Simulation summary

Crystal & Symmetry & Method & Result & measured \\
\hline
YZnGa & Imm2, orthorhombic & r²SCAN & bare Drude plasma energy 5.11 eV; minimum unscreened ħω_p over polarizations 4.67 eV; lowest plasmon energy 14.03 eV; LSPR quality factor −ε′/ε″ (λ = 633 nm) 0.35; solar absorptance αs (opaque) 45 %; visible transmittance T_vis at a film thickness of 10 nm 40 % & - \\
PdAu₅Zn₄ & P4/mmm, tetragonal & r²SCAN & bare Drude plasma energy 8.08 eV; minimum unscreened ħω_p over polarizations 7.57 eV; LSPR quality factor −ε′/ε″ (λ = 633 nm) 1.4; solar absorptance αs (opaque) 21 %; visible transmittance T_vis at a film thickness of 10 nm 31 %; bandwidth of hyperbolic dispersion 0.00 eV & - \\
CaZn₂Al₂ & I4/mmm, tetragonal & r²SCAN & bare Drude plasma energy 6.37 eV; minimum unscreened ħω_p over polarizations 6.00 eV; lowest plasmon energy 13.10 eV; solar absorptance αs (opaque) 37 %; visible transmittance T_vis at a film thickness of 10 nm 18 %; bandwidth of hyperbolic dispersion 0.00 eV & - \\
CaNi₅Ga₇ & Imm2, orthorhombic & r²SCAN & bare Drude plasma energy 3.42 eV; minimum unscreened ħω_p over polarizations 3.03 eV; lowest plasmon energy 15.04 eV; LSPR quality factor −ε′/ε″ (λ = 633 nm) 0.30; solar absorptance αs (opaque) 39 %; visible transmittance T_vis at a film thickness of 10 nm 31 % & - \\
ScNiPtAl & F-43m & r²SCAN & bare Drude plasma energy 3.51 eV; lowest plasmon energy 15.14 eV; LSPR quality factor −ε′/ε″ (λ = 633 nm) 0.37; solar absorptance αs (opaque) 41 %; visible transmittance T_vis at a film thickness of 10 nm 44 %; average interband dielectric loss factor ε″ over the 800–2500 nm band 51 & - \\
Mn₂RhIr & I4/mmm, tetragonal & r²SCAN & bare Drude plasma energy 4.82 eV; minimum unscreened ħω_p over polarizations 3.80 eV; lowest plasmon energy 22.63 eV; solar absorptance αs (opaque) 37 %; visible transmittance T_vis at a film thickness of 10 nm 9 %; bandwidth of hyperbolic dispersion 0.00 eV & - \\
Sc₂ZnIn₃ & Fmmm, orthorhombic & r²SCAN & bare Drude plasma energy 3.83 eV; minimum unscreened ħω_p over polarizations 3.78 eV; lowest plasmon energy 12.67 eV; solar absorptance αs (opaque) 44 %; visible transmittance T_vis at a film thickness of 10 nm 23 %; bandwidth of hyperbolic dispersion 0.00 eV & - \\
Zr₆CN₅ & C2/m, monoclinic & r²SCAN & bare Drude plasma energy 6.24 eV; minimum unscreened ħω_p over polarizations 5.72 eV; lowest plasmon energy 2.84 eV; width of the transparent region above the plasmon frequency 0.00 eV; LSPR quality factor −ε′/ε″ (λ = 633 nm) 6.2; solar absorptance αs (opaque) 19 % & - \\
ScZrCoRu & F-43m & r²SCAN & bare Drude plasma energy 4.16 eV; lowest plasmon energy 13.21 eV; solar absorptance αs (opaque) 47 %; visible transmittance T_vis at a film thickness of 10 nm 20 %; average interband dielectric loss factor ε″ over the 800–2500 nm band 26 & - \\
palladium ditelluride & Pa-3, cubic & r²SCAN & bare Drude plasma energy 3.16 eV; lowest plasmon energy 5.70 eV; LSPR quality factor −ε′/ε″ (λ = 633 nm) 0.37; solar absorptance αs (opaque) 39 %; visible transmittance T_vis at a film thickness of 10 nm 26 %; average interband dielectric loss factor ε″ over the 800–2500 nm band 35 & PdTe2 (P-3m1): plasma energy 4.5 eV (roughly, in the basal plane, at a low temperature, from the optical conductivity's spectral weight, on a single crystal) \\
MgPd₅In₄ & P4/mmm, tetragonal & r²SCAN & bare Drude plasma energy 7.33 eV; minimum unscreened ħω_p over polarizations 6.63 eV; lowest plasmon energy 11.61 eV; LSPR quality factor −ε′/ε″ (λ = 633 nm) 1.2; solar absorptance αs (opaque) 28 %; visible transmittance T_vis at a film thickness of 10 nm 52 % & - \\
Ti₃Ta₂Mo₃ & Immm, orthorhombic & r²SCAN & bare Drude plasma energy 5.52 eV; minimum unscreened ħω_p over polarizations 5.13 eV; lowest plasmon energy 11.31 eV; LSPR quality factor −ε′/ε″ (λ = 633 nm) 0.08; solar absorptance αs (opaque) 34 %; visible transmittance T_vis at a film thickness of 10 nm 19 % & - \\